DFT results

We ran HSE06@PBE on SnSi2O6 (C222) (+4.5% biaxial strain in the (001) plane, other dimensions held) and found that its calculated bandgap is 4.73 eV.
When a nanosheet of O1-nickel(IV) oxide (2 layers) is calculated with vdW-DF, the energy of cleavage is 0.42 J/m2.
When KTmS2 (R-3m) is calculated with HSE (remark: 4f levels left out), the calculated smallest direct gap is 4.19 eV.
We ran r²SCAN on Ta2VRe (P4/mmm) and found that its bulk elastic modulus is 225 GPa.
When Ti2Pd2In (P4/mbm) is calculated with r²SCAN, the total solar absorptance of a smooth, flat surface is 41 %, the localised surface plasmon Q factor (−ε_1/ε_2) for 300 nm light is 0.00, the reflectance at 300 nm is 50 %, the T_vis (daylight, 10 nm thick film) is 21 %, the 300 nm reflectivity contrast between light polarizations is 7 points and the ratio of the second-largest to the largest principal plasma energy is 0.52.
When Nb3Sb (Pm-3n) (-3.6% uniaxial strain along [001]) is calculated with GGA-PBE (remark: doubtful), the density of electronic states g(E) within roughly 0.2 eV on either side of the Fermi level is 0.474 states/eV per atom.
When NbCu2Ir (P4/mmm) is calculated with r²SCAN, the cell volume per atom is 14.0 Å^3/atom.
We ran GGA-PBEsol on titanium monocarbide (Fm-3m) (on the lattice of ZrC) and found that its electron-phonon coupling constant λ is 0.837 and its electron mean free path at 300 K is 3.229 nm.
When TiTa2NbGe4 (I-4m2) is calculated with GGA-PBE (remark: doubtful: it includes the strain energy of another functional's geometry), the heat of formation is -0.10 eV/atom.
When Ti(SO4)2 (P-3) is calculated with r2SCAN+D4, the energy of exfoliation is 15.6 meV/Å² and the exfoliation energy per unit area without the van der Waals term is 5.4 meV/Å².
We ran r2SCAN+rVV10 on WO3 (Ibam) and found that its total magnetic moment per atom is 0.00 μB per atom.
We ran r²SCAN on lithium aluminum ditelluride (Pna2_1) and found that its D_calc is 3.96 g/cm^3, its energy relative to competing phases is -54 meV atom⁻¹ and its cohesion energy is 3.28 eV/atom.
We ran GGA-PBEsol on Ir2GeSi (Fm-3m) and found that its heat of formation is -0.13 eV/atom.
When ScHf2NbCu2 (P4/mmm) is calculated with r²SCAN, the D_calc is 9.56 g/cm^3, the energy relative to competing phases is 68 meV atom⁻¹, the cohesion energy is 5.26 eV/atom and the electronic density of states at the Fermi level N(E_F) is 0.85 per eV per atom.
When Zn2(SO4)S (P2_1) is calculated with r2SCAN, with polar phonons by Feynman's polaron, the phonon-renormalised electron mass (Fröhlich polaron) is 0.549 m₀.
We ran r²SCAN on Co2VSi (Fm-3m) and found that its total magnetic moment per atom is 0.75 μB per atom.
We ran r2SCAN+rVV10 on BaAlH5 (Pna21) and found that its heat of formation is -0.46 eV/atom.
We ran r2SCAN, from the Fermi surface on Ni2MnGa (I4/mmm) and found that its direction-averaged plasma frequency is 6.73 eV.
When Mg26CrO27 (I4/mmm) is calculated with r²SCAN (remark: the magnetic order is undecided), the maximum local magnetic moment is 3.13 Bohr magnetons and the magnetic polarization J is 0.09 T.
We ran PW91 on zinc-blende CdTe (F-43m) (+1.2% biaxial strain in the (001) plane) and found that its electron band mass is 0.06 m₀. As measured, unstrained CdTe (zincblende, F-43m) has an electron mass of 0.11 m_e (300 K).
We ran r²SCAN on Zn2PdO4 (Imma) and found that its heat of formation is -1.16 eV/atom.
When GaSiS (R-3m) is calculated with DD-RSH-CAM with spin-orbit coupling, the calculated bandgap is 2.03 eV.
When the F–Si–O–Si(NH)–F surface dimer (strain ε = −1%) is calculated with VASP (PBE, half hole), the O 1s chemical shift is -0.65 eV and the ΔE_B(Si 2p) of the left atom is 1.99 eV.
We ran GGA-PBE on Li5Cu2Al (R-3m) and found that its cell volume per atom is 14.9 Å^3/atom.
When Cr2TiO5 (C2/c) is calculated with r2SCAN+U, the total magnetic moment per atom is 0.00 μB per atom.
We ran r²SCAN on YTiSn (P4/nmm) and found that its lowest Γ-point phonon frequency excluding acoustic modes (imaginary reported as negative) is 85.57 1/cm.
When CaAl4 (Imma) is calculated with r²SCAN, the heat of formation is -0.15 eV/atom.
We ran LDA on Ge2ZrSnO6 (R3m) (at 3 GPa) and found that its cell volume per atom is 13.2 Å^3/atom.
We ran PET-OMAD-S (machine-learned potential) on antifluorite Mg2Sn (Fm-3m) (at 1.5 GPa) and found that its polycrystalline P-wave velocity is 4.526 km/s, its transverse wave speed c_T in a polycrystalline solid is 2.484 km/s and its Debye temperature from elastic wave velocities is 283.2 K. In experiments on Mg2Sn (Fm-3m) at ambient pressure, the Debye temperature is 240 K.
We ran GGA-PBEsol on Fe3CoB4 (Imm2) and found that its D_calc is 7.222 g/cm^3, its mean nearest-neighbour distance is 1.950 angstrom, its a-axis lattice constant is 2.893 angstrom, its b is 2.915 angstrom, its c is 14.71 angstrom and its average Co-site bond length (7 nearest neighbors) is 2.097 angstrom.
When double perovskite Ba2MgMoO6 (temperature: 300) is calculated with r2SCAN+U, the largest principal value of the r2SCAN+U BTE lattice thermal conductivity tensor at 300 K is 7.10 W m⁻¹ K⁻¹, the r2SCAN+U BTE mean phonon thermal conductivity at 300 K neglecting phonon-isotope scattering is 7.17 W m⁻¹ K⁻¹, the 4-phonon to total scattering rate ratio τ_4ph⁻¹/τ_tot⁻¹ for heat-carrying modes (phonon BTE, r2SCAN+U, 300 K) is 6 % and the phonon mean free path at 50% cumulative lattice thermal conductivity at 300 K (BTE, r2SCAN+U) is 46.9 nm.
When wurtzite boron nitride (-2% biaxial strain in the (10-10) plane) is calculated with PET-OMat-S (machine-learned potential), the cell volume per atom is 5.8 Å^3/atom. When unstrained BN (F-43m) is measured, the volume is 5.91 Å³/atom (diffraction).